When BaSrLa4Cd2O10 (I422) (on the lattice of BaSrLa4Zn2O10) is calculated with HISS, the calculated energy band gap is 4.97 eV.
We ran vdW-DF3-opt1 on PbHg5S2Te4 (P3m1, No. 156) and found that its calculated energy band gap is 0.00 eV.
When C6H14O2S2 (P-1, No. 2) is calculated with DFT-HSE06, the calculated energy band gap is 5.63 eV.
When ZrTi3Co2Ni2Ge4 (Pm, No. 6) is calculated with DFT-HSE06, the calculated energy band gap is 0.00 eV.
When RuRhInSn (Pmmm, No. 47) is calculated with DFT-HSE06, the calculated energy band gap is 0.00 eV.
When a (110) slab of Sc2MoMn (P4mm, No. 99) (film 8.5 angstroms in thickness) is calculated with HISS, the calculated energy band gap is 0.00 eV.
We ran DFT-HSE06 on a random alloy of FeSi0.5Ti0.5 (Pm-3m) and found that its calculated energy band gap is 1.03 eV. Measurements on FeSi0.5Ti0.5 (full Heusler L2_1, Fm-3m) find a band gap of 0.4 eV (film, 300 K, optical absorption).
When InSiTe (R-3m, No. 166) is calculated with DFT-HSE06, the calculated energy band gap is 0.91 eV.
We ran DFT-HSE06 on Ba2ZnO3 (Pnma, No. 62) (same cell size and shape as Sr2ZnO3) and found that its calculated energy band gap is 4.00 eV.
When C4H10Cl4NbS2 (P2_1, No. 4) is calculated with DFT-HSE06, the calculated energy band gap is 1.84 eV.
When Mg2SnI6 (P-31m) is calculated with DFT-HSE06, the calculated energy band gap is 3.17 eV.
We ran DFT-HSE06 on CsNa2Bi (Pmmn, No. 59) and found that its calculated energy band gap is 0.39 eV.
We ran DFT-HSE06 on In7AlO12 (P42/nmc) and found that its calculated energy band gap is 2.55 eV.
When CuAuIn (Imma, No. 74) is calculated with DFT-r2SCAN, the calculated energy band gap is 0.00 eV.
We ran DFT-r2SCAN on Ba2(OH)2IBr (P3m1) and found that its calculated energy band gap is 4.22 eV.
We ran DFT-r2SCAN on Be5Fe (F-43m, No. 216) (uniaxial strain ε = +1.5% along [001]) and found that its calculated energy band gap is 0.00 eV.
We ran optPBE-vdW on SrP (C2/m, No. 12) and found that its calculated energy band gap is 0.00 eV.
When Hf3Ta3Si4 (Amm2, No. 38) (uniaxial strain ε = +1% along [100]) is calculated with DFT-r2SCAN, the calculated energy band gap is 0.00 eV.
We ran DFT-r2SCAN on Ba3In2Sn9 (Immm) and found that its calculated energy band gap is 0.00 eV.
When Y5Ge3O (P6_3/mcm, No. 193) is calculated with DFT-r2SCAN, the calculated energy band gap is 0.00 eV.
When pyrochlore Y2Zr2O7 is calculated with DFT-HSE06, the calculated energy band gap is 4.41 eV.
We ran DFT-HSE06 on AcCuZr2N4 (Cmcm) and found that its calculated energy band gap is 0.83 eV.
When C2H8MgN2O4S2 (P2_1/c, No. 14) is calculated with PBEsol+D3(BJ), the calculated energy band gap is 4.28 eV.
We ran r²SCAN+U on Sr2Mn(BO3)2 (R-3m) and found that its calculated energy band gap is 3.43 eV.